Calculated properties

Mn$_{3}$Cr$_{2}$S$_{6}$ (space group P-3m1, no. 164); DFT (r2SCAN) (remark: the magnetic order is undecided); largest atomic magnetic moment: 4.28 μ_B; J$_{s}$: 0.65 T; FM stabilisation energy against the most favourable competing order: -48 meV per magnetic atom
YCoC (space group P4$_{2}$/mmc, no. 131); DFT (r2SCAN); largest atomic magnetic moment: 1.34 μ_B; J$_{s}$: 0.00 T; abs(P(E$_{F}$)): 0.0 %; FM stabilisation energy against the most favourable competing order: -71 meV per magnetic atom
CsPd$_{2}$F$_{5}$ (space group Imma, no. 74); DFT (r2SCAN); largest atomic magnetic moment: 1.35 μ_B; J$_{s}$: 0.00 T; FM stabilisation energy against the most favourable competing order: -26 meV per magnetic atom
NaMoF$_{4}$ (space group P-1, no. 2); DFT (r2SCAN); largest atomic magnetic moment: 1.17 μ_B; J$_{s}$: 0.00 T; FM stabilisation energy against the most favourable competing order: -154 meV per magnetic atom
K2CoMnS4 (space group Fddd); DFT (r2SCAN); largest atomic magnetic moment: 3.17 μ_B; J$_{s}$: 0.00 T; FM stabilisation energy against the most favourable competing order: -326 meV per magnetic atom
manganese monoselenide (space group P6$_{3}$/mmc, no. 194); DFT (PBE); largest atomic magnetic moment: 4.04 μ_B; J$_{s}$: 0.00 T; abs(P(E$_{F}$)): 15 %; FM stabilisation energy against the most favourable competing order: -237 meV per magnetic atom
K$_{2}$NaNiF$_{6}$ (space group I4/mmm, no. 139); DFT (r2SCAN); largest atomic magnetic moment: 0.84 μ_B; J$_{s}$: 0.09 T; FM stabilisation energy against the most favourable competing order: 1 meV per magnetic atom
Ni$_{3}$Al$_{2}$F$_{15}$ (space group Cm, no. 8); r2SCAN+U (remark: the magnetic order is undecided); largest atomic magnetic moment: 2.28 μ_B; J$_{s}$: 0.05 T; FM stabilisation energy against the most favourable competing order: -1 meV per magnetic atom
ThUOs$_{6}$B$_{2}$ (space group Fm-3m, no. 225); DFT (r2SCAN); largest atomic magnetic moment: 1.20 μ_B; J$_{s}$: 0.04 T; abs(P(E$_{F}$)): 39 %; FM stabilisation energy against the most favourable competing order: 58 meV per magnetic atom
tetracobalt nitride (space group Pm-3m, no. 221); DFT (PBE); largest atomic magnetic moment: 1.97 μ_B; J$_{s}$: 1.43 T; abs(P(E$_{F}$)): 85 %; FM stabilisation energy against the most favourable competing order: 103 meV per magnetic atom; vs experimental value: Co4N (Pm-3m): ordered moment 1.75 μB (film, for Co, 17 K, polarised neutron reflectivity at 0.5 T)
Co$_{12}$Zn$_{4}$C$_{3}$ (space group P4/mmm, no. 123); DFT (r2SCAN); largest atomic magnetic moment: 2.12 μ_B; J$_{s}$: 0.38 T; abs(P(E$_{F}$)): 67 %; FM stabilisation energy against the most favourable competing order: -18 meV per magnetic atom
YCoH3 (space group Cmcm); DFT (r2SCAN); largest atomic magnetic moment: 1.09 μ_B; J$_{s}$: 0.00 T; FM stabilisation energy against the most favourable competing order: -121.1 meV per magnetic atom
Eu$_{2}$O$_{2}$Br (space group P-3m1, no. 164); DFT (r2SCAN) (remark: the magnetic order is undecided); largest atomic magnetic moment: 6.31 μ_B; J$_{s}$: 1.50 T; abs(P(E$_{F}$)): 100 %; FM stabilisation energy against the most favourable competing order: 3 meV per magnetic atom
ScFe$_{6}$Ga$_{6}$ (space group Immm, no. 71); DFT (r2SCAN); largest atomic magnetic moment: 2.90 μ_B; J$_{s}$: 0.91 T; abs(P(E$_{F}$)): 9 %; FM stabilisation energy against the most favourable competing order: 36.8 meV per magnetic atom
cesium manganate(VI) (space group Pnma, no. 62); r2SCAN+U (remark: the magnetic order is undecided); largest atomic magnetic moment: 0.82 μ_B; J$_{s}$: 0.08 T; FM stabilisation energy against the most favourable competing order: 0.0 meV per magnetic atom
MnFe2GaN4 (space group I-42m); DFT (r2SCAN); largest atomic magnetic moment: 3.16 μ_B; J$_{s}$: 0.00 T; abs(P(E$_{F}$)): 0.0 %
MnFeSe$_{2}$ (space group Pccm, no. 49); r2SCAN+rVV10; largest atomic magnetic moment: 4.05 μ_B; J$_{s}$: 0.00 T; FM stabilisation energy against the most favourable competing order: -319 meV per magnetic atom
NaMnTiF$_{6}$ (space group P312, no. 149); DFT (r2SCAN); largest atomic magnetic moment: 4.21 μ_B; J$_{s}$: 0.00 T; FM stabilisation energy against the most favourable competing order: -2 meV per magnetic atom
K$_{2}$Hg$_{2}$MnS$_{4}$ (space group C2/c, no. 15); DFT (r2SCAN); largest atomic magnetic moment: 4.04 μ_B; J$_{s}$: 0.00 T; FM stabilisation energy against the most favourable competing order: -185 meV per magnetic atom
Li$_{7}$V$_{2}$F$_{11}$ (space group C2/m, no. 12); r2SCAN+U; largest atomic magnetic moment: 2.20 μ_B; J$_{s}$: 0.00 T; FM stabilisation energy against the most favourable competing order: -117.8 meV per magnetic atom
Ni$_{2}$AsO$_{6}$ (space group P312, no. 149); DFT (r2SCAN); largest atomic magnetic moment: 1.77 μ_B; J$_{s}$: 0.42 T; abs(P(E$_{F}$)): 99 %; FM stabilisation energy against the most favourable competing order: 41 meV per magnetic atom
La7Mo7O30 (space group R-3); r2SCAN+U (remark: the magnetic order is undecided); largest atomic magnetic moment: 1.67 μ_B; J$_{s}$: 0.06 T
KLiNiO2 (space group P4/nmm); DFT (r2SCAN); largest atomic magnetic moment: 1.33 μ_B; J$_{s}$: 0.00 T; FM stabilisation energy against the most favourable competing order: -7 meV per magnetic atom
RbRu$_{2}$O$_{5}$Cl (space group Cm, no. 8); r2SCAN+rVV10; largest atomic magnetic moment: 1.16 μ_B; J$_{s}$: 0.00 T; FM stabilisation energy against the most favourable competing order: -157 meV per magnetic atom
infinite-layer BaFeO$_{2}$; r2SCAN+U; largest atomic magnetic moment: 3.40 μ_B; J$_{s}$: 0.00 T; FM stabilisation energy against the most favourable competing order: -104 meV per magnetic atom
TiNiGa (space group P63/mmc); DFT (r2SCAN); largest atomic magnetic moment: 0.37 μ_B; J$_{s}$: 0.00 T; abs(P(E$_{F}$)): 0.0 %; FM stabilisation energy against the most favourable competing order: -4.4 meV per magnetic atom
Lu$_{2}$MnFeO$_{6}$ (space group P2$_{1}$/c, no. 14); DFT (r2SCAN); largest atomic magnetic moment: 3.81 μ_B; J$_{s}$: 0.00 T; FM stabilisation energy against the most favourable competing order: -105.9 meV per magnetic atom
Mn3Fe3SiAs2 (space group P-62m); DFT (r2SCAN); largest atomic magnetic moment: 3.28 μ_B; J$_{s}$: 1.44 T; abs(P(E$_{F}$)): 30 %; FM stabilisation energy against the most favourable competing order: 95 meV per magnetic atom
MnCuZn2 (space group Fm-3m); DFT (r2SCAN); largest atomic magnetic moment: 3.77 μ_B; J$_{s}$: 0.83 T; abs(P(E$_{F}$)): 22 %; FM stabilisation energy against the most favourable competing order: 106 meV per magnetic atom
TaWFe$_{2}$B$_{2}$ (space group Pmn2$_{1}$, no. 31); DFT (r2SCAN); largest atomic magnetic moment: 2.02 μ_B; J$_{s}$: 0.00 T; abs(P(E$_{F}$)): 0.0 %; FM stabilisation energy against the most favourable competing order: -18 meV per magnetic atom
Li$_{2}$MnTeO$_{6}$ (space group R3, no. 146); DFT (PBE); largest atomic magnetic moment: 2.37 μ_B; J$_{s}$: 0.36 T; FM stabilisation energy against the most favourable competing order: 0.0 meV per magnetic atom
AgMnFeO4 (space group P2/m); r2SCAN+U; largest atomic magnetic moment: 3.98 μ_B; J$_{s}$: 0.00 T; FM stabilisation energy against the most favourable competing order: -25 meV per magnetic atom